Calculations on K3GdI6 [C2] with PBEsol ΔSCF, scaled to measurement yield an estimated lowest 4f→5d absorption energy of Ce³⁺ of 3.37 eV.